Calculated properties

full-Heusler Fe2MnSi | B3LYP | m_spin(Fe): 2.59 μB | m_spin(Mn): 3.71 μB; vs experiment: ordered moment = 2.3 μB (L2_1 full Heusler, for Mn, neutron diffraction)
NaAgCl4 [P21/c] | r²SCAN+rVV10 | E above hull: 17 meV atom⁻¹ | cohesive energy: 2.61 eV atom⁻¹ | mass per unit volume: 3.13 g/cc
chalcopyrite lithium aluminum telluride, tellurium-site fluorine (F_Te), optimal growth conditions for forming the defect | r²SCAN+rVV10 with HSE06 band edges | formation energy at the VBM for charge state +1: 0.53 eV | formation energy at the VBM for charge state 0: 2.16 eV | formation energy at the VBM for charge state -1: 3.90 eV | formation energy at the VBM for charge state -2: 7.19 eV | formation energy at the VBM for charge state -3: 10.87 eV
Ni8PdCu [P4/m] | r²SCAN+rVV10 | magnetization M: 0.60 Bohr magnetons per atom
HoAu [Cmcm] | r²SCAN | volume-normalized absorption cross section of a small nanosphere in water (400–700 nm): 31 μm²/μm³ | volume-normalized absorption cross section of a small nanosphere in water (700–1350 nm): 4.8 μm²/μm³
rhodium diantimonide [Pnnm] | r²SCAN | N(EF): 0.23 per eV per atom
Mg6NPAs2 [Fm-3m] | r²SCAN | ΔHf: -0.65 eV atom⁻¹
TiGeSi [Fdd2] | r²SCAN | elastic constant C11: 283 GPa | elastic constant C12: 89.7 GPa | elastic constant C13: 23.6 GPa | elastic constant C22: 372 GPa | elastic constant C23: 34.9 GPa | elastic constant C33: 282 GPa